{"compound": "Mn14CoGe", "space_group": "Pm-3m", "method": "DFT (r2SCAN)", "formation energy [eV atom⁻¹]": -0.03}
{"compound": "K3TlTh2Se6", "space_group": "C2/m", "method": "r2SCAN+rVV10", "formation energy [eV atom⁻¹]": -1.67}
{"compound": "Ga7AlP8", "space_group": "F-43m", "method": "hybrid DFT (HSE06)", "formation energy [eV atom⁻¹]": -0.55}
{"compound": "Ca2Pt2Si3", "space_group": "Cmcm", "method": "DFT (r2SCAN)", "formation energy [eV atom⁻¹]": -0.85}
{"compound": "Co2Pt5Ir3Si5", "space_group": "R3m", "method": "DFT (PBEsol)", "formation energy [eV atom⁻¹]": -0.08}
{"compound": "Cs2Er2NpS6", "space_group": "C2/m", "method": "r2SCAN+rVV10", "formation energy [eV atom⁻¹]": -2.10}
{"compound": "GaTe", "space_group": "R3m", "method": "r2SCAN+D4", "formation energy [eV atom⁻¹]": -0.42, "measured": "GaTe (C2/m): formation enthalpy -78.8 kJ/mol (298 K, calorimetry)"}
{"compound": "Ga7PAs4Sb2", "space_group": "R3m", "method": "AM05", "remark": "doubtful: it includes the strain energy of another functional's geometry", "formation energy [eV atom⁻¹]": -0.25}
{"compound": "Mg2VRh5B2", "space_group": "P4/mbm", "method": "DFT (r2SCAN)", "formation energy [eV atom⁻¹]": -0.59}
{"compound": "In3AsSe6", "space_group": "P-1", "method": "r2SCAN+rVV10", "formation energy [eV atom⁻¹]": -0.51}
{"compound": "RbKHgGe", "space_group": "Ama2", "method": "r2SCAN+rVV10", "formation energy [eV atom⁻¹]": -0.24}
{"compound": "Cs2UO4", "space_group": "I4/mmm", "method": "DFT (r2SCAN)", "formation energy [eV atom⁻¹]": -2.84, "measured": "formation enthalpy -1928 kJ/mol (298.15 K)"}
{"compound": "YTiRuO6", "space_group": "Pna21", "method": "DFT (r2SCAN)", "formation energy [eV atom⁻¹]": -2.66}
{"compound": "CaPd4Ga6", "space_group": "P-6m2", "method": "DFT (r2SCAN)", "formation energy [eV atom⁻¹]": -0.60}
{"compound": "Cu2Ga2O5", "space_group": "P-1", "method": "DFT (r2SCAN)", "formation energy [eV atom⁻¹]": -1.45}
{"compound": "BaRuNiGe2", "space_group": "I-4m2", "method": "hybrid DFT (HSE06)", "formation energy [eV atom⁻¹]": -0.53}
{"compound": "Ti2TaMo6", "space_group": "C2/m", "method": "DFT (r2SCAN)", "formation energy [eV atom⁻¹]": -0.08}
{"compound": "CaAuIn", "space_group": "P-6m2", "method": "DFT (r2SCAN)", "formation energy [eV atom⁻¹]": -0.72}
{"compound": "Sc3Zr", "space_group": "P4/mmm", "method": "r2SCAN+SOC", "remark": "doubtful: it includes the strain energy of another functional's geometry", "formation energy [eV atom⁻¹]": 0.04}
{"compound": "Ba2BiInSe5", "space_group": "Cmc21", "method": "B3LYP", "formation energy [eV atom⁻¹]": -1.39}
{"compound": "LiBaNpSe3", "space_group": "Cmcm", "method": "r2SCAN+rVV10", "formation energy [eV atom⁻¹]": -1.96}
{"compound": "Zn4HgSeTe4", "space_group": "I-4", "method": "MACE-MPA-0 (machine-learned potential)", "formation energy [eV atom⁻¹]": -0.46}
{"compound": "Pa3Ru7P4", "space_group": "C2/m", "method": "DFT (r2SCAN)", "formation energy [eV atom⁻¹]": -0.92}
{"compound": "Ti2Ga3", "space_group": "Fdd2", "method": "DFT (r2SCAN)", "formation energy [eV atom⁻¹]": -0.50}
{"compound": "Cs2RbMgF6", "space_group": "Fm-3m", "method": "DFT (r2SCAN)", "formation energy [eV atom⁻¹]": -2.90}
{"compound": "AgTcCl4", "space_group": "P-1", "method": "r2SCAN+rVV10", "formation energy [eV atom⁻¹]": -0.89}
{"compound": "Tl2ZnSnS4", "space_group": "I-42m", "method": "DFT (r2SCAN)", "formation energy [eV atom⁻¹]": -0.60}
{"compound": "Sm2Ga2Te", "space_group": "R-3m", "method": "hybrid DFT (HSE06)", "formation energy [eV atom⁻¹]": -1.21}
{"compound": "AuCu3-type YSn3", "space_group": "Pm-3m", "method": "DFT (r2SCAN)", "formation energy [eV atom⁻¹]": -0.40, "measured": "formation enthalpy -209.2 kJ/mol (calorimetry)"}
{"compound": "CdAl4As4S", "space_group": "R3m", "method": "SevenNet-l3i5 (machine-learned potential)", "formation energy [eV atom⁻¹]": -0.55}
{"compound": "TiGaGe", "space_group": "Cmcm", "method": "DFT (r2SCAN)", "formation energy [eV atom⁻¹]": -0.45}
{"compound": "AgBiSnS3", "space_group": "P21/m", "method": "r2SCAN+rVV10", "formation energy [eV atom⁻¹]": -0.29}